{"formula": "CoPdNiSi6", "sg": "P3m1", "case": "neutral antisite Pd on the Ni sublattice, 36 atoms per supercell, pure elements as reference", "xc": "vdW-DF2", "remark": "doubtful: it includes the strain energy of another functional's geometry", "formation enthalpy [eV]": 1.64}
{"formula": "C3F4", "sg": "Pbcn", "xc": "r2SCAN+rVV10", "average QTAIM charge of C [e]": 0.89, "average QTAIM charge of F [e]": -0.67}
{"formula": "Sc2WO6", "sg": "P42/mnm", "case": "Zr-on-Sc substitution", "xc": "r2SCAN with HSE06 band edges", "remark": "further charges may be stable", "number of unpaired spins in charge state +1": 0.00, "number of unpaired spins in charge state 0": 1}
{"formula": "Rh2PdIn3", "sg": "P4/mmm", "xc": "r2SCAN meta-GGA", "CIE 1976 lightness": 72, "a*": 5, "CIELAB b* (+ yellow, − blue)": 4, "C* value in CIELAB color space": 6}
{"formula": "vacancy-ordered double perovskite Cs2SnI6", "xc": "HSEsol", "remark": "without LO-TO splitting", "highest-frequency Γ mode without LO–TO splitting [cm^-1]": 169}
{"formula": "Ca3Al2O6", "sg": "I4/mmm", "xc": "rigid-ion Morse (force field)", "lowest zone-centre optic mode frequency (negative when imaginary) [cm^-1]": 112.2}
{"formula": "Bi2TeO6", "sg": "Cmce", "case": "under 9 GPa", "xc": "r2SCAN+rVV10", "mh* (harmonic average over directions) [m₀]": 3.585, "median photon energy hν for optical transitions [eV]": 7.588}
{"formula": "K2MgH4", "sg": "I4/mmm", "case": "Cu-on-Mg substitution", "xc": "r2SCAN with HSE06 band edges", "remark": "further charges may be stable", "acceptor ionization energy (0/-1) [eV]": 2.77, "trap depth Ec − Et (0/-1) [eV]": 1.74}
{"formula": "Mg3Ni2PdIn3", "sg": "P-62m", "xc": "r2SCAN meta-GGA", "ωp [eV]": 4.67, "√⟨v_F²⟩ [×10⁵ m/s]": 5.93, "resistivity–mean free path product (ρλ) [×10⁻¹⁶ Ω m²]": 15.2, "smallest intraband plasma frequency [eV]": 4.21, "ωp,max [eV]": 4.88, "electrical resistivity times electron mean free path (ρ·λ) for transport along the best axis [×10⁻¹⁶ Ω m²]": 14.9}
{"formula": "Fe2CrO5", "sg": "C2/c", "xc": "r2SCAN+U", "single-crystal elastic constant C11 [GPa]": 302, "single-crystal elastic constant C12 [GPa]": 141, "single-crystal elastic constant C13 [GPa]": 162, "single-crystal elastic constant C22 [GPa]": 337, "single-crystal elastic constant C23 [GPa]": 128, "single-crystal elastic constant C33 [GPa]": 351}
{"formula": "C5H6AgClN2O4", "sg": "P-1", "xc": "r2SCAN+rVV10", "chlorine electric field gradient (Vzz) [×10²¹ V/m²]": 0.60, "EFG asymmetry parameter η at the Cl site": 0.72, "absolute value of the nuclear quadrupole coupling constant of chlorine [MHz]": 1.18, "highest NQR transition frequency for Cl [MHz]": 0.640}
{"formula": "Pd(111) in contact with β-NaFeO2-structured MgSiN2(100)", "xc": "r2SCAN+rVV10", "interfacial separation [Å]": 2.06}
{"formula": "(100) Pd3AuIn surface", "sg": "Cmcm", "case": "slab thickness = 9.2 Å", "xc": "HSE06 hybrid DFT", "remark": "doubtful: it includes the strain energy of another functional's geometry", "surface energy [J/m²]": 1.14}
{"formula": "C9H17NO3", "sg": "P-1", "xc": "r2SCAN+rVV10", "energy above the convex hull [meV/atom]": 104, "crystal binding energy relative to isolated atoms [eV/atom]": 4.43, "calculated density [g/cm³]": 1.36}
{"formula": "Cu2PdGe", "sg": "I-4m2", "xc": "r2SCAN meta-GGA", "occupation n_4p per Ge atom": 3.1, "band center ε_4p − EF of occupied Ge states [eV]": -4.27}
{"formula": "SrNbVO6", "sg": "P3", "case": "electrons as charge carriers", "xc": "HSE06 + SOC", "remark": "The electrons are so heavy that they may hop rather than move in bands, which the calculation assumes", "Seebeck coefficient S at room temperature and doping concentration 1e+18 cm⁻³ [uV/K]": -799, "Seebeck coefficient S at room temperature and doping concentration 1e+19 cm⁻³ [uV/K]": -601, "Seebeck coefficient S at room temperature and doping concentration 1e+20 cm⁻³ [uV/K]": -402, "Seebeck coefficient S at room temperature and doping concentration 1e+21 cm⁻³ [uV/K]": -204}
{"formula": "Zr3N2", "sg": "R-3c", "xc": "r2SCAN meta-GGA", "net spin moment [μB per atom]": 0.00}
{"formula": "Zr3Pd4Ge2Si2", "sg": "C2/m", "case": "Ga-on-Si substitution, substituted fraction x = 1/6", "xc": "GGA-PBEsol", "density of electronic states g(E) within roughly 0.4 eV on either side of the Fermi level [states/eV per atom]": 0.390}
{"formula": "AgCu2Br6", "sg": "C2/c", "xc": "r2SCAN+U+rVV10", "ωp [eV]": 0.95, "√⟨v_F²⟩ [×10⁵ m/s]": 1.37, "resistivity–mean free path product (ρλ) [×10⁻¹⁶ Ω m²]": 81.6, "smallest intraband plasma frequency [eV]": 0.60, "ωp,max [eV]": 1.32, "electrical resistivity times electron mean free path (ρ·λ) for transport along the best axis [×10⁻¹⁶ Ω m²]": 47.1}
{"formula": "CrRh2Pt8", "sg": "C2/m", "xc": "r2SCAN meta-GGA", "chromium electric field gradient (Vzz) [×10²¹ V/m²]": 0.99, "EFG asymmetry parameter η at the Cr site": 0.41, "absolute value of the nuclear quadrupole coupling constant of chromium [MHz]": 3.58, "highest NQR transition frequency for Cr [MHz]": 1.84, "rhodium electric field gradient (Vzz) [×10²¹ V/m²]": -0.99}
{"formula": "C3H12N12O2", "sg": "P-1", "xc": "HSE06 hybrid DFT", "calculated min. direct gap [eV]": 4.55, "calculated Eg (with SOC) [eV]": 4.53}
{"formula": "Au3Sn6BiSb2", "sg": "C2/m", "xc": "r2SCAN meta-GGA", "density of electronic states g(E) within roughly 0.4 eV on either side of the Fermi level [states/eV per atom]": 0.440, "ω_max(Γ) of the simulation cell [cm^-1]": 122.4, "ΔH_mix relative to AuSn2Sb (R-3m) and AuSn2Bi (R-3m) [meV/atom]": 0.835}
{"formula": "BaBiO2I", "sg": "Cmcm", "case": "electrons", "xc": "r2SCAN + SOC", "Seebeck coefficient S at T = 900 K and doping concentration 1e+18 cm⁻³ [uV/K]": -715, "Seebeck coefficient S at T = 900 K and doping concentration 1e+19 cm⁻³ [uV/K]": -517, "Seebeck coefficient S at T = 900 K and doping concentration 1e+20 cm⁻³ [uV/K]": -319, "Seebeck coefficient S at T = 900 K and doping concentration 1e+21 cm⁻³ [uV/K]": -128}
{"formula": "Zn2GeSiP4", "sg": "I-4", "xc": "r2SCAN meta-GGA", "dE_g/dP [meV/GPa]": -9.7, "calculated volumetric deformation potential of the energy gap [eV]": 0.86, "calculated hydrostatic deformation potential of the lowest direct gap (dE/d ln V) [eV]": 1.92, "bulk modulus B [GPa]": 89.0}
{"formula": "NaFeNbS3", "sg": "P21/m", "xc": "r2SCAN meta-GGA", "calculated min. direct gap [eV]": 0.34}
{"formula": "TaMoCo6", "sg": "P-6m2", "xc": "r2SCAN meta-GGA", "remark": "metallic, and in good metals electrons carry most of the heat", "electronic contribution to the thermal conductivity at room temperature (Wiedemann–Franz law) [W m⁻¹ K⁻¹]": 43, "Pugh's ratio B/G": 1.99, "longitudinal elastic wave velocity (vl) [km s⁻¹]": 5.74, "sound velocity vT (shear mode) [km s⁻¹]": 3.15, "mean sound velocity vm [km s⁻¹]": 3.51, "TD [K]": 460, "κph,min [W m⁻¹ K⁻¹]": 1.3}
{"formula": "RuP3", "sg": "P-1", "case": "N on P's site, site 2i at 0.16 0.78 0.34", "xc": "r2SCAN with HSE06 band edges", "emission bandwidth at room temperature for hole capture by a center of charge -1 [eV]": 0.26}
{"formula": "Ca2AgSi3", "sg": "Fmmm", "xc": "HSE06 + SOC", "thermoelectric power of the undoped crystal parallel to the a axis at room temperature [uV/K]": -2, "thermoelectric power of the undoped crystal parallel to the a axis at 600 K [uV/K]": -6, "thermoelectric power of the undoped crystal parallel to the a axis at 900 K [uV/K]": -12, "b-axis Seebeck coefficient αb (undoped, T = 300 K) [uV/K]": 6, "b-axis Seebeck coefficient αb (undoped, T = 600 K) [uV/K]": 11, "b-axis Seebeck coefficient αb (undoped, T = 900 K) [uV/K]": 16}
{"formula": "ZrMn6AlSn5", "sg": "P-6m2", "xc": "r2SCAN meta-GGA", "site magnetic moment (max.) [Bohr magnetons]": 3.50, "volume magnetization μ0M [T]": 0.00, "magnitude of the spin polarisation P at the Fermi energy [%]": 0.00, "min(E_non-FM) − EFM [meV per magnetic atom]": -26}
{"formula": "Sr2Rh5Zn12", "sg": "R-3m", "xc": "r2SCAN meta-GGA", "volume-normalised absorption cross-section of a small spherical particle in water over 400–700 nm [μm²/μm³]": 19, "volume-normalised absorption cross-section of a small spherical particle in water over 700–1350 nm [μm²/μm³]": 5.3}
{"formula": "Sn2P2Se6", "sg": "Pc", "experiment": "Sn2P2Se6 (P21/c): volume = 25.25 Å³/atom (diffraction)", "xc": "r2SCAN+rVV10", "volume per atom [Å³ per atom]": 26.2}
{"formula": "SrAuAs", "sg": "P-6m2", "xc": "r2SCAN+rVV10", "remark": "metallic, and in good metals electrons carry most of the heat", "Pugh's ratio B/G": 1.79, "longitudinal elastic wave velocity (vl) [km s⁻¹]": 3.76, "sound velocity vT (shear mode) [km s⁻¹]": 2.13, "mean sound velocity vm [km s⁻¹]": 2.37, "TD [K]": 243, "κph,min [W m⁻¹ K⁻¹]": 0.53}